We ran r2SCAN meta-GGA on Sc5Pd6Cu (Immm, orthorhombic) and found that its interband ε2 (3 eV) is 7.6 and its interband ε2 (5 eV) is 14.
We ran HSE06 hybrid DFT on In2GeF6 (Fm-3m, cubic) and found that its computed band gap is 4.5 eV.
When lithium iron silicate (Pmn21, orthorhombic) is calculated with r²SCAN+U, the volume is 10 Å³ per atom. In the lab, Li2FeSiO4 (Pmn21) shows a volume of 10.44 Å³/atom (diffraction).
We ran MACE-MPA-0 (machine-learned potential) on In6NPAs4 (Pm, monoclinic) and found that its volume is 26 Å³ per atom.
We ran DFT (PBEsol) on BeAg2SnSe4 (I-4, tetragonal) and found that its mean electron effective mass is 0.06 electron masses.
When GaAl2(PO4)3 (C2, monoclinic) is calculated with r2SCAN meta-GGA, the field gradient Vzz (Ga) is 2.55 ×10²¹ V/m², the field gradient's asymmetry (Ga) is 0.16, the quadrupole coupling size (Ga) is 10.5 MHz, the highest NQR line (Ga) is 5.29 MHz, the field gradient Vzz (Al) is 1.14 ×10²¹ V/m² and the field gradient's asymmetry (Al) is 0.44.
We ran r²SCAN+rVV10 on P-phase sodium niobate (Pbcm, orthorhombic) and found that its formation energy is -2.8 eV per atom. Experiment gives it a formation enthalpy of -1315.9 kJ/mol (298 K).
We ran DFT (PBEsol) on InGaNSb (Pmn21, orthorhombic) and found that its lowest optical phonon at the zone centre (negative if imaginary) is 37.48 cm⁻¹.